According to r2SCAN+rVV10 and r2SCAN, SiSe$_2$ in I$\bar{4}$2d, tetragonal (remark: signs depend on the cell's orientation) has a piezoelectric coefficient d$_{14}$ of -0.3 pC/N and a piezoelectric coefficient d$_{36}$ of 8.0 pC/N.
According to r2SCAN, Na$_3$B$_6$O$_{10}$Br in Pnma, orthorhombic has an electron effective mass along [001] of 0.52 m0, a b-axis electron effective mass of 0.53 m0 and a m$_e$*[100] of 0.56 m0.
According to HSE06, AlBS$_3$ in Cmc2$_1$, orthorhombic has a calculated E$_{gap}$ of 3.2 eV.
At the r2SCAN level, Fe$_3$Pt$_4$Ag in P4/mmm, tetragonal shows a bare plasma frequency ω$_{pl}$ of 6.46 eV, a Fermi-surface rms average of v$_F$ of 6.16 ×10⁵ m/s, a ρ·λ of 8.75 ×10⁻¹⁶ Ω m², a smallest intraband plasma frequency of 5.19 eV, a Drude plasma energy (maximum over directions) of 7.01 eV and a resistivity × MFP along the best axis of 7.02 ×10⁻¹⁶ Ω m².
At the HSE06 level, rock-salt MgSe shows a calculated E$_{gap}$ of 2.7 eV. When MgSe (zinc blende, F-43m) is measured, the band gap is 4.05 eV (300 K).
At the r2SCAN level, shandite-type Ni$_3$In$_2$S$_2$ (0001) (outermost layer half a plane of In, subsurface S) shows a mean in-plane tensile surface stress of 1.1 N/m.
According to r2SCAN, CaZn2Ge2 in P4/nmm has a Ca 3d PDOS at E$_F$ (states/eV/Ca atom) of 0.13, a Zn 3d PDOS at E$_F$ (states/eV/Zn atom) of 0.012, a Ge 4s PDOS at E$_F$ (states/eV/Ge atom) of 0.040 and a Ge 4p PDOS at E$_F$ (states/eV/Ge atom) of 0.33.
According to r2SCAN+U, CrSnVO$_6$ in P4$_2$nm, tetragonal has an in-plane (ab) hole effective mass of 4.0 m0 and a m$_h$* along c of 17 m0.
According to r2SCAN, gallium incorporated on the germanium sublattice (4-fold site) in La$_2$AgCu$_4$Ge$_3$ in P$\bar{4}$m2, tetragonal (1/12 substitution) has a unit-cell edge length a of 4.291 Å, a unit cell dimension c of 9.998 Å, an average distance from the dopant site to its 4 nearest neighbors of 2.558 Å and a relative change in mean atomic volume of 0.080 %.
According to r2SCAN, tetragonal MoSi$_2$ has a maximum phonon wavenumber of 462 1/cm, a phonon band center of 294 1/cm, a Debye characteristic temperature from the first moment of the phonon spectrum of 564 K, a width of the largest phonon bandgap of 0 1/cm, a zero-point vibrational energy (ZPVE) of 54.6 meV/atom and a specific isochoric heat capacity c$_v$ at T = 298 K of 0.414 J/g·K. Measurements on it find a Debye temperature of 759 K (single crystal, from elastic constants, from pulse-echo elastic constants at room temperature).
According to r2SCAN + SOC, FePSe in P2$_1$/c, monoclinic (remark: The undoped crystal's own electrons and holes change the coefficient by 10 μV/K or more up to 10¹⁹ per cm³ at 900 K, and the second set's often at heavier doping and lower temperature too. Those values, of which some even have their sign reversed, hang on the gap, and on giving electrons and holes the same relaxation time. r2SCAN usually makes a gap too narrow) has a S (undoped, highest-σ direction, 600 K) of -506 μV/K, a S (undoped, highest-σ direction, 900 K) of -438 μV/K, a Seebeck coeff. (intrinsic, 2nd most conductive direction, 600 K) of 37 μV/K, a Seebeck coeff. (intrinsic, 2nd most conductive direction, 900 K) of -30 μV/K, an undoped Seebeck coefficient along the third-best conducting direction at 600 K of -479 μV/K and an undoped Seebeck coefficient along the third-best conducting direction at 900 K of -332 μV/K.
According to r2SCAN+rVV10 with HSE06 band edges, a P4/mmm BaNb$_4$O$_6$(001)/P$\bar{4}$m2 AlInP$_2$(100) [zincblende (110)] Schottky contact (remark: this method failed a lab check: a barrier's change between two metals on one substrate) has a Schottky barrier Φ$_n$ of 1.10 eV and a Schottky barrier Φ$_p$ of 1.09 eV.
According to r2SCAN, Cu$_3$GeS$_4$ in I$\bar{4}$2m, tetragonal has a shortest Ge–S bond length of 2.26 Å and a shortest Cu–S bond length of 2.27 Å.
According to r2SCAN+rVV10, the β-gallia-structured alumina(100)–aluminum(001) interface has a film–substrate separation of 3.53 Å.
At the r2SCAN+rVV10 level, the Mössbauer hyperfine parameters of 121Sb in Tl$_2$HfSb$_2$O$_6$ in C2/m, monoclinic shows an isomer shift (IS) at the Sb site relative to InSb of -0.74 mm/s, an e²qQ for Sb of 12.15 mm/s, a principal EFG component V$_{zz}$ at the Sb site of -27.7 ×10²¹ V/m² and a η of the EFG at Sb of 0.18.
At the r2SCAN+U level, Sr$_5$Cr$_3$O$_{12}$F in P6$_3$, hexagonal shows an energy above the convex hull of 0.0 meV/atom and a mass density of 4.19 g cm⁻³.